{"formula": "SnTaNbO6", "sg": "Cm", "xc": "DFT-r2SCAN", "energy above hull [meV/atom]": 86, "cohesive energy [eV/atom]": 6.43, "density [g/cm³]": 6.06, "formation energy with spin-orbit coupling [eV/atom]": -2.574}
{"formula": "Ag2AsPSe4", "sg": "P1, no. 1", "xc": "r2SCAN + spin-orbit coupling", "undoped conductivity over relaxation time (900 K) [×10¹⁸ per Ω m s]": 0.00066}
{"formula": "Sb2SiTe4", "sg": "R-3m", "case": "interstitial C", "xc": "a hydrogen-like model (on r2SCAN+rVV10's band mass)", "remark": "a hydrogen-like estimate", "defect's acceptor level, above the valence-band top [eV]": 0.00, "defect's deepest level, from the nearer band edge [eV]": 0.00}
{"formula": "TlCdAsBr6", "sg": "P312", "case": "(11-20) surface, 10.4 Å film", "xc": "DFT-HSE06", "surface electron affinity [eV]": 3.1}
{"formula": "Rh3V", "sg": "Pm-3m, no. 221", "case": "+1.6% biaxial (001) strain at constant perpendicular cell length", "xc": "PET-MAD-S 1.6 (machine-learned potential)", "energy relative to the unstrained cell [meV/atom]": 11.23, "mean in-plane stress, positive in tension [GPa]": 8.192}
{"formula": "C54 titanium disilicide", "sg": "Fddd, no. 70", "experiment": "shear modulus = 116.9 GPa (single crystal, Hill average of Nakamura's measured elastic constants), Young's modulus = 244 GPa (polycrystal, nanoindentation at 50 mN), Poisson's ratio = 0.24", "xc": "SCAN", "isotropic shear modulus [GPa]": 119, "isotropic Young's modulus [GPa]": 283, "isotropic Poisson's ratio": 0.186, "elastic constant C11 [GPa]": 323, "elastic constant C12 [GPa]": 25.8, "elastic constant C13 [GPa]": 90.2}
{"formula": "Cs3Nb2Cl9", "sg": "P63/mmc", "case": "at 300 K", "xc": "r2SCAN+rVV10", "lattice thermal conductivity [W/(m K)]": 0.57, "isotopically pure lattice thermal conductivity [W/(m K)]": 0.58, "lattice thermal conductivity in 100 nm grains [W/(m K)]": 0.49, "lattice thermal diffusivity [mm²/s]": 0.42, "isochoric heat capacity [MJ/(m³ K)]": 1.35, "heat capacity weighted anharmonic linewidth percent of frequency": 4.1}
{"formula": "AuCaZn", "sg": "Pnma, no. 62", "xc": "DFT-r2SCAN", "states at Fermi level with spin-orbit coupling [per eV per atom]": 0.50}
{"formula": "ScSbO4", "sg": "I41md", "xc": "DFT-r2SCAN", "electron mass (in the ab plane) [m_e]": 0.41, "electron mass (along c) [m_e]": 0.33}
{"formula": "AgBrS2Te", "sg": "P21/m, no. 11", "xc": "r2SCAN+rVV10", "states at Fermi level with spin-orbit coupling [per eV per atom]": 0.05}
{"formula": "Al2HgSb4Si", "sg": "I-42m, no. 121", "xc": "Meep, on r2SCAN with the gap of HSE06", "wire-grid extinction ratio at 365 nm [dB]": 43.7, "wire-grid transmittance at 365 nm [%]": 61}
{"formula": "N4ThY3 (100)", "sg": "Pm-3m, no. 221", "xc": "DFT-r2SCAN", "surface energy [J/m²]": 1.1}
{"formula": "CdCN2(11-20) [R-3m]/YNiBi(110) [F-43m] interface", "xc": "r2SCAN+rVV10", "work of separation [J/m²]": 1.68, "shortest distance across [Å]": 2.00, "interface dipole [eV]": -0.311}
{"formula": "Cu2MgTiS4", "sg": "I-42m", "case": "Ni on Mg's site", "xc": "DD-RSH-CAM", "transition level above valence band (+1/0) [eV]": 0.63, "transition level below conduction band (+1/0) [eV]": 2.00}
{"formula": "Mn5O8", "sg": "C2/m, no. 12", "xc": "r2SCAN+U", "elastic constant (C44) [GPa]": 90.8, "elastic constant (C55) [GPa]": 21.0, "elastic constant (C66) [GPa]": 25.1, "elastic constant (C15) [GPa]": 4.5, "elastic constant (C25) [GPa]": 5.2, "elastic constant (C35) [GPa]": 6.8}
{"formula": "B2K4O5", "sg": "C2/c, no. 15", "xc": "DFT-r2SCAN", "electrons per atom (filled shells, K 3p)": 6.0, "band centre from the valence band top (filled shells, K 3p) [eV]": -12.45, "electrons per atom (filled shells, B 2p)": 1.1, "band centre from the valence band top (filled shells, B 2p) [eV]": -3.86, "electrons per atom (filled shells, O 2p)": 5.1, "band centre from the valence band top (filled shells, O 2p) [eV]": -2.18}
{"formula": "Ba3GaO5", "sg": "I4/mcm, no. 140", "xc": "DFT-HSE06", "calculated band gap [eV]": 0.2}
{"formula": "CaCd(AsO4)(OH)", "sg": "C2/c", "xc": "r2SCAN+U, scaled to measurement", "energy of Mn²⁺'s emission from r2SCAN+U [eV]": 1.94}
{"formula": "amorphous C43B38Si19 at 2.527 g/cm³", "xc": "r2SCAN+rVV10", "remark": "a learned potential made the glass; this method failed its lab check; its conductivities tend to be low", "Allen-Feldman thermal conductivity (600 K) [W/(m K)]": 1.93}
{"formula": "C3Mo2V2", "sg": "R3m, no. 160", "xc": "MS-PBEl", "density of states within about 0.2 eV of the Fermi level [states/eV per atom]": 0.573}
{"formula": "CoFeMnO12P3", "sg": "Pm, no. 6", "xc": "r2SCAN+U", "calculated least direct gap [eV]": 1.02}
{"formula": "Li3NdSb2", "sg": "P-3m1", "case": "electrons", "xc": "DFT-HSE06", "highest power factor over relaxation time (with a coefficient of at least 100 microvolt per K, 600 K) [×10¹⁰ W/(m K² s)]": 28, "highest power factor over relaxation time (with a coefficient of at least 100 microvolt per K, 900 K) [×10¹⁰ W/(m K² s)]": 61}
{"formula": "C9H10N4S2", "sg": "P-1, no. 2", "case": "Si replacing N (SiN), crystallographic site 2i, (x, y, z) = (0.28, 0.49, 0.97)", "xc": "r2SCAN+rVV10 with HSE06 band edges", "unpaired electrons (charge +1)": 0.00, "unpaired electrons (charge 0)": 1, "unpaired electrons (charge -1)": 0.00}
{"formula": "C8H14N4O6P2", "sg": "P-1", "xc": "r2SCAN+rVV10", "electrons per atom (filled shells, O 2p)": 5.0, "band centre from the valence band top (filled shells, O 2p) [eV]": -2.66, "electrons per atom (filled shells, N 2p)": 3.4, "band centre from the valence band top (filled shells, N 2p) [eV]": -6.03}